| Compound | Space group | Method | Result | experiment |
|---|---|---|---|---|
| La₄MnOSe₆ | No. 186 | r²SCAN | mean coefficient of linear thermal expansion at 1000 K 14.6 ppm/K | - |
| Co | Fm-3m | r²SCAN | mean coefficient of linear thermal expansion at 1000 K 9.1 ppm/K; mean coefficient of linear thermal expansion at 1300 K 9.1 ppm/K | - |
| Sn₃GeO₈ | No. 71 | r²SCAN | mean coefficient of linear thermal expansion at 1000 K 6.4 ppm/K; mean coefficient of linear thermal expansion at 1300 K 6.5 ppm/K | - |
| SnS₂ | No. 166 | r2SCAN+rVV10 | mean coefficient of linear thermal expansion at 1000 K 12.0 ppm/K | - |
| CuO | No. 131 | r²SCAN | mean coefficient of linear thermal expansion at 1300 K 7.6 ppm/K | - |
| Mg₈Pt₄B | No. 227 | r²SCAN | mean coefficient of linear thermal expansion at 1000 K 12.2 ppm/K; mean coefficient of linear thermal expansion at 1300 K 12.2 ppm/K | - |
| Al₄CO₄ | No. 36 | r²SCAN | mean coefficient of linear thermal expansion at 100 K -0.3 ppm/K; mean coefficient of linear thermal expansion at 200 K 0.6 ppm/K; mean coefficient of linear thermal expansion at 300 K 1.9 ppm/K; mean coefficient of linear thermal expansion at 400 K 2.8 ppm/K; mean coefficient of linear thermal expansion at 500 K 3.4 ppm/K; mean coefficient of linear thermal expansion at 700 K 4.0 ppm/K | - |
| orthorhombic LaInO₃ | - | r²SCAN | mean coefficient of linear thermal expansion at 100 K 3.7 ppm/K; mean coefficient of linear thermal expansion at 200 K 6.4 ppm/K; mean coefficient of linear thermal expansion at 300 K 7.8 ppm/K; mean coefficient of linear thermal expansion at 400 K 8.4 ppm/K; mean coefficient of linear thermal expansion at 500 K 8.7 ppm/K; mean coefficient of linear thermal expansion at 700 K 9.1 ppm/K | linear thermal expansion coefficient = 8.4 10⁻⁶/K (polycrystal, 300 to 1100 K, quartz dilatometer) |
| In₂S₃ | No. 141 | r²SCAN | mean coefficient of linear thermal expansion at 100 K 5.4 ppm/K; mean coefficient of linear thermal expansion at 200 K 8.4 ppm/K; mean coefficient of linear thermal expansion at 300 K 9.4 ppm/K; mean coefficient of linear thermal expansion at 400 K 9.8 ppm/K; mean coefficient of linear thermal expansion at 500 K 9.9 ppm/K; mean coefficient of linear thermal expansion at 700 K 10.1 ppm/K | linear thermal expansion coefficient = 11.7 10⁻⁶/K (tetragonal beta, ordered-vacancy defect spinel, in the basal plane, 309 to 704 K, temperature-dependent synchrotron powder XRD) |
| B1 NbC | - | r²SCAN | mean coefficient of linear thermal expansion at 100 K 3.4 ppm/K; mean coefficient of linear thermal expansion at 200 K 5.5 ppm/K; mean coefficient of linear thermal expansion at 300 K 6.7 ppm/K; mean coefficient of linear thermal expansion at 400 K 7.4 ppm/K; mean coefficient of linear thermal expansion at 500 K 7.7 ppm/K; mean coefficient of linear thermal expansion at 700 K 8.1 ppm/K | linear thermal expansion coefficient = 6.65 10⁻⁶/K (293 to 1373 K) |
| Gd3Al5O12 | Ia-3d | r²SCAN | mean coefficient of linear thermal expansion at 1000 K 8.5 ppm/K; mean coefficient of linear thermal expansion at 1300 K 8.7 ppm/K | - |
| Y2(CN2)3 | C2/m | r²SCAN | mean coefficient of linear thermal expansion at 1000 K 9.8 ppm/K | - |